First-principles data

AlN (aluminum nitride) | r2SCAN+D4 | volume 10 Å³/atom; vs expt.: volume 10.43 Å³/atom (diffraction)
RbLiZnCl4 (space group I-4) | r2SCANh | volume 29 Å³/atom
MgGeN2 (magnesium germanium nitride) (space group R3m, no. 160), under biaxial strain of -1.5% in the (0001) plane | PBE | volume 12 Å³/atom
SnS (space group R3m) | r2SCAN+rVV10 | volume 25 Å³/atom; vs expt.: SnS (Pnma): volume 24.31 Å³/atom (diffraction)
Pb2BF6I (space group Cm, no. 8) | optB86b-vdW | volume 18 Å³/atom
GaInS2 (space group Cm, no. 8) | r2SCAN+rVV10 | volume 24 Å³/atom
Na5RhSb2 (space group Ibam) | r2SCAN | volume 24 Å³/atom
SnAgGd (space group P6_3mc, no. 186) | r2SCAN | volume 24 Å³/atom
PaNi3S4 (space group Pm-3n, no. 223) | r2SCAN | volume 16 Å³/atom
NbSiC2 (space group P3m1, no. 156) | r2SCAN | volume 12 Å³/atom
L12 trinickel silicide, +1.6% uniaxial deformation along [111] | PBE | volume 11 Å³/atom
PON (phosphorus oxynitride) (space group P3_2, no. 145) | r2SCAN | volume 11 Å³/atom